DFT results

Q: What does r2SCAN, harmonic, at constant volume give for tetragonal Zr5H8 (I4/m) (element: H)?
A: The harmonic heat capacity at 298 K by r2SCAN is 142 J/(mol K).

Task: estimate the r2SCAN+U result for monoclinic Ca2NiPtO6 (P21/c).
Answer: isochoric heat capacity (50 K) 27 J/(mol K), isochoric heat capacity (100 K) 83 J/(mol K), isochoric heat capacity (200 K) 163 J/(mol K), isochoric heat capacity (298 K) 200 J/(mol K), isochoric heat capacity (600 K) 235 J/(mol K) and isochoric heat capacity (1000 K) 244 J/(mol K)

Task: estimate the DFT-r2SCAN result for Ca6Pd2Ga (Immm).
Answer: energy above hull 44 meV/atom, cohesive energy 3.08 eV/atom, states at Fermi level 0.58 per eV per atom, unenhanced Sommerfeld coefficient 12.24 mJ/(mol K²) and density 3.38 g/cm³

Task: estimate the DFT-r2SCAN result for tetragonal InGa5Al (P4/mmm).
Answer: energy above hull 104 meV/atom, cohesive energy 2.78 eV/atom, states at Fermi level 0.34 per eV per atom, unenhanced Sommerfeld coefficient 5.53 mJ/(mol K²) and density 5.95 g/cm³

Q: What does DFT-r2SCAN give for hexagonal Ta5N6 (P63/mcm)?
A: The energy above hull is 18 meV/atom, the cohesive energy is 7.54 eV/atom, the states at Fermi level is 0.35 per eV per atom, the unenhanced Sommerfeld coefficient is 9.1 mJ/(mol K²), the density is 13.53 g/cm³ and the formation energy with spin-orbit coupling is -1.301 eV/atom.

Task: estimate the r2SCAN+rVV10 result for tetragonal ordered SrSe0.8S0.2 (I4/mmm).
Answer: vibrational entropy (50 K) 9.0 J/(mol K), vibrational entropy (100 K) 29.2 J/(mol K), vibrational entropy (200 K) 58.8 J/(mol K), vibrational entropy (298 K) 77.6 J/(mol K), vibrational entropy (600 K) 112.0 J/(mol K) and vibrational entropy (1000 K) 137.2 J/(mol K)

Task: estimate the DFT-r2SCAN result for orthorhombic LiNd2HO3 (Immm).
Answer: isochoric heat capacity (50 K) 21.0 J/(mol K), isochoric heat capacity (100 K) 56.0 J/(mol K), isochoric heat capacity (200 K) 102.9 J/(mol K), isochoric heat capacity (298 K) 126.7 J/(mol K), isochoric heat capacity (600 K) 156.1 J/(mol K) and isochoric heat capacity (1000 K) 166.6 J/(mol K)

Q: What does PET-OMAD-S (machine-learned potential) give for orthorhombic Ta3Cd (Cmmm)?
A: The lowest optical phonon at the zone centre (negative if imaginary) is 42.33 cm⁻¹, the mean linear thermal expansion coefficient at 300 K is 8.957 10⁻⁶/K, the mean Grüneisen parameter at 300 K is 1.810, the heat capacity at constant pressure at 300 K is 98.28 J/(mol K) and the entropy at 298.15 K is 163.60 J/(mol K).

Task: estimate the PET-OMAD-S (machine-learned potential) result for IrF3 (R-3c).
Answer: mean linear thermal expansion coefficient at 300 K 11.16 10⁻⁶/K, mean Grüneisen parameter at 300 K 0.737, heat capacity at constant pressure at 300 K 80.40 J/(mol K) and entropy at 298.15 K 89.00 J/(mol K)

Q: What does DFT-PBEsol give for trigonal Sn3SeTe2 (P-3m1)?
A: The entropy at 298.15 K is 295.20 J/(mol K).

Task: estimate the DFT-r2SCAN result for Ni3Al with Pt on 2 of 15 Ni sites.
Answer: volume change on forming from the elements -6.59 %, heat of formation -0.483 eV/atom and energy above competing phases -0.0067 eV/atom

Task: estimate the PBEsol+DMFT result for IrCo6Ni5 (Cmmm) (+3% uniaxial strain along [001]).
Answer: electronic heat capacity coefficient γ 259.8 mJ/(mol K²)

Q: What does DFT-r2SCAN give for orthorhombic HfCoAs (Pnma)?
A: The vibrational entropy (50 K) is 6.9 J/(mol K), the vibrational entropy (100 K) is 28.2 J/(mol K), the vibrational entropy (200 K) is 66.6 J/(mol K), the vibrational entropy (298 K) is 93.6 J/(mol K), the vibrational entropy (600 K) is 144.0 J/(mol K) and the vibrational entropy (1000 K) is 181.8 J/(mol K).

Q: What does PBEsol+DMFT give for hexagonal MoAu5 (P-62m) (+2% biaxial strain in the (0001) plane, other dimensions held)?
A: The electronic heat capacity coefficient γ is 25.638 mJ/(mol K²).

Task: estimate the self-consistent phonons (a learned potential corrected by r2SCAN, on DFT's structure as the potential relaxed it when warm) result for chalcopyrite copper gallium sulfide (CuGaS2) (I-42d).
Answer: vibrational entropy at 300 K by SCPH in a potential corrected to r2SCAN 117.6 J/(mol K), vibrational free energy at 300 K by SCPH in a potential corrected to r2SCAN -5.2 meV per atom, volume at 300 K by SCPH in a potential corrected to r2SCAN 18.79 Å³ per atom and anharmonicity σ at 300 K by SCPH in a potential corrected to r2SCAN 0.251
When it is measured, the volume is 18.75 Å³/atom (diffraction).

Task: estimate the r2SCAN+U result for monoclinic CaCrO(AsO4) (C2/c).
Answer: isochoric heat capacity (50 K) 17.6 J/(mol K), isochoric heat capacity (100 K) 56.8 J/(mol K), isochoric heat capacity (200 K) 114.4 J/(mol K), isochoric heat capacity (298 K) 145.6 J/(mol K), isochoric heat capacity (600 K) 181.6 J/(mol K) and isochoric heat capacity (1000 K) 192.8 J/(mol K)

Q: What does r2SCAN+rVV10 give for melt-quenched amorphous Si19.9Ge10.1Ca4.9O65 (remark: a learned potential made the glass)?
A: The vibrational entropy at 300 K is 2.00 k_B per atom and the zero-point energy is 91.9 meV/atom.

Q: What does DFT-r2SCAN give for beta-Y2NCl3?
A: The isochoric heat capacity (50 K) is 30.0 J/(mol K), the isochoric heat capacity (100 K) is 78.0 J/(mol K), the isochoric heat capacity (200 K) is 118.2 J/(mol K), the isochoric heat capacity (298 K) is 133.2 J/(mol K), the isochoric heat capacity (600 K) is 145.2 J/(mol K) and the isochoric heat capacity (1000 K) is 148.2 J/(mol K).

Q: What does PBEsol+DMFT give for orthorhombic BaRh2GaP (Fmm2)?
A: The electronic heat capacity coefficient γ is 2.955 mJ/(mol K²).

Task: estimate the PBEsol+DMFT result for tetragonal Ir2PtNi (P4/mmm).
Answer: electronic heat capacity coefficient γ 10.316 mJ/(mol K²)

Task: estimate the r2SCAN+U+rVV10 result for trigonal Rb3Ag2NiCl9 (P-3m1).
Answer: energy above hull 32 meV/atom, states at Fermi level 0.25 per eV per atom, unenhanced Sommerfeld coefficient 8.8 mJ/(mol K²) and density 3.81 g/cm³

Q: What does r2SCAN+rVV10 give for tetragonal NiFeSe2 (P-4m2)?
A: The energy above hull is 31 meV/atom, the cohesive energy is 4.15 eV/atom, the states at Fermi level is 0.70 per eV per atom, the unenhanced Sommerfeld coefficient is 6.64 mJ/(mol K²) and the density is 5.88 g/cm³.

Q: What does PBEsol+DMFT give for tetragonal Sc3CoPt2 (P4/mmm)?
A: The electronic heat capacity coefficient γ is 14.964 mJ/(mol K²).

Task: estimate the DFT-r2SCAN result for monoclinic La4Ir2S (C2/m).
Answer: energy above hull 95 meV/atom, cohesive energy 5.84 eV/atom, states at Fermi level 0.59 per eV per atom, unenhanced Sommerfeld coefficient 9.73 mJ/(mol K²), density 7.51 g/cm³ and formation energy with spin-orbit coupling -1.105 eV/atom